Calculated properties

At the HSE level, ilmenite-type TiSnO3 [R-3] shows a computed VBM–CBM gap of 2.18 eV. Experiment gives it a band gap of 1.82 eV (powder, diffuse reflectance). At the GGA-PBE level, rocksalt RbCl (at 0.5 GPa) shows a bulk modulus K of 17 GPa. When RbCl (NaCl structure, Fm-3m) at ambient pressure is measured, the bulk modulus is 15.6 GPa (298 K, adiabatic). According to r²SCAN, VCoNi2 [Cmcm] has a V/N of 10.9 Å^3/atom. At the r²SCAN+rVV10 level, pyroxene-type BiGaO3 shows a bulk modulus K of 99 GPa. At the PET-OMAD-S (machine-learned potential) level, γ-TiAl [P4/mmm] (at 4 GPa) shows a modulus of rigidity (Hill average) of 67.42 GPa, a Young's modulus (Voigt–Reuss–Hill average) of 171.4 GPa, an elastic constant C11 of 192.0 GPa, an elastic constant C12 of 69.78 GPa, an elastic constant C13 of 103.3 GPa and an elastic constant C33 of 189.9 GPa. Measurements on TiAl (γ, P4/mmm) at ambient pressure find a shear modulus of 75.7 GPa (298 K) and a Young's modulus of 175 GPa. According to r²SCAN, from the optical spectrum, BaNb2O5 [I-4m2] has a free-carrier plasma energy of 3.95 eV. At the r²SCAN level, KYbF3 [Pm-3m] shows a V/N of 18.4 Å^3/atom. According to optB86b-vdW, ZnThSnBr8 [P222] has a ρ_calc of 5.24 g/cm3.